Formula	Symmetry	System	Functional	Remark	Atomic volume [A^3/atom]	experiment
Zn2GeS4	I-42m	-	HSE06	-	21.7	-
Hf2SnPtSe8	P2/m	-	r²SCAN+D3(BJ)	-	24.8	-
Sc2SiSe	R-3m, rhombohedral	+1.5% strain applied along the [11-20] axis	r²SCAN	-	20.9	-
Mg2Hg4Se5S	P1, triclinic	-	PBEsol	-	27.3	-
Pb3CdS2Se2	R3m, rhombohedral	-4.5% strain applied along the [11-20] axis	PET-OMAD-S (machine-learned potential)	-	25.5	-
Pt3Sn2Ge2	C2/m, monoclinic	-	r²SCAN	-	20.0	-
MgRh6Ge3P	P-6m2, hexagonal	-	r²SCAN	-	14.7	-
HfSiO4 (hafnium(IV) silicate)	F-43m, cubic	-	AM05	-	23.1	HfSiO4 (I41/amd): volume 10.73 Å³/atom (diffraction)
BaSe2Te	Cc, monoclinic	-	r²SCAN	doubtful: it relaxed to a cell whose proportions differ from the given one's by over 8%	38.3	-
Rb4K8SbAsBi2	Imm2, orthorhombic	-	r²SCAN	-	45.3	-
LaCuOSe (lanthanum copper oxyselenide)	P4/nmm, tetragonal	-	vdW-DF2	-	20.1	volume 18.19 Å³/atom (diffraction)
BaCrN2	Cmce, orthorhombic	-	r²SCAN	-	16.2	-
Al6NP4As	P3m1, trigonal	pressure: 4 GPa	PBEsol	-	18.4	-
RbNaOs2O8	C2/m, monoclinic	-	r²SCAN	-	19.8	-
CSi3	P-3m1, trigonal	-	HSE06	-	14.6	-
CsTaWN4	P63, hexagonal	-	r²SCAN+rVV10	-	21.0	-
RbLiBi2Se4	Cmcm, orthorhombic	-	r²SCAN+rVV10	-	28.2	-
TaZn	P4/mmm, tetragonal	-	r²SCAN	-	16.0	-
YZn2	Imma, orthorhombic	-	HSE06	-	20.3	-
inverse Heusler Fe2CoGe	-	-1% strain applied along the [001] axis	PET-OMat-S (machine-learned potential)	-	11.6	-
Ba5TbTe3	P63/mmc, hexagonal	-	r²SCAN	-	51.4	-
AcInOS2	P4/nmm	-	PBEsol	-	21.6	-
Hf5Al11	P4mm, tetragonal	-	r²SCAN	-	17.3	-
Co4NiAl3	P4mm, tetragonal	-	PET-OMat-S (machine-learned potential)	-	12.0	-